First-principles data

Crystal, Space group, System, Theory, Remark, Theoretical bandgap [eV], experiment
PtZr2Si2Ge, No. 31, "(100) face, 8.1 Å thick film", hybrid DFT (HSE06), -, 0.00, -
MnNa3Br6, No. 15, -, r²SCAN+U+rVV10, -, 0.11, -
Al3Cu3IrNi2Hf3, No. 44, -, DFT (PBEsol), -, 0.00, -
Al2Ta3Ti5B8C2, No. 194, -, DFT (r2SCAN), -, 0.00, -
MnFeB8, P2/m, -, DFT (r2SCAN), -, 0.00, -
RbNdHgTe3, Cmcm, -, hybrid DFT (HSE06), 4f levels left out, 1.63, -
Al8Ni4Hf, No. 139, -, DFT (r2SCAN), -, 0.00, -
NiCu2SiO4, No. 10, -, GW (G0W0 from HSE06), -, 3.40, -
Y2W, I4/mmm, -, HSE03, -, 0.00, -
BiBa2Te, No. 63, -, r²SCAN+rVV10, -, 0.00, -
InKS, No. 11, "+3% biaxial strain parallel to (001), zero out-of-plane strain", HISS+SOC, -, 1.61, -
TeAsCl, No. 186, "+2.4% uniaxial deformation along [1-100], cell otherwise fixed", DD-RSH-CAM, -, 1.67, -
half-Heusler PdErSb, -, -, hybrid DFT (HSE06), 4f levels left out, 0.42, "band gap 0.28 eV (polycrystal, Arrhenius slope of high-temperature resistivity)"
CoLiC4O4, No. 215, pressurized to 6 GPa, DFT (PBEsol), -, 4.21, -
Pt3Pd2Ni3, No. 12, -, hybrid DFT (HSE06), -, 0.00, -
Nb7Ir6, R-3m, "(10-11) surface, 13.4 Å film", hybrid DFT (HSE06), -, 0.00, -
Al4NiLaGe2, No. 166, -, AM05, -, 0.00, -
rock-salt LiH, -, -, hybrid DFT (HSE06), -, 3.97, -
SnY3Sb4, No. 221, -, vdW-DF2, -, 0.00, -
MgSbF5, No. 14, -, hybrid DFT (HSE06), -, 5.60, -
HgCdCl2, R-3m, -, hybrid DFT (HSE06), -, 1.78, -
chalcopyrite ZnGeAs2, No. 122, pressurized to 2 GPa, rev-vdW-DF2, -, 0.00, "ZnGeAs2 (chalcopyrite, I-42d) at ambient pressure: band gap 1.15 eV (at Γ)"
beta-SnCsBr3, -, "(001) biaxial strain, ε = +3%", hybrid DFT (HSE06), -, 1.22, -
VBiO4, No. 141, using the YVO4 cell parameters, DD-r²SCANH, -, 3.71, -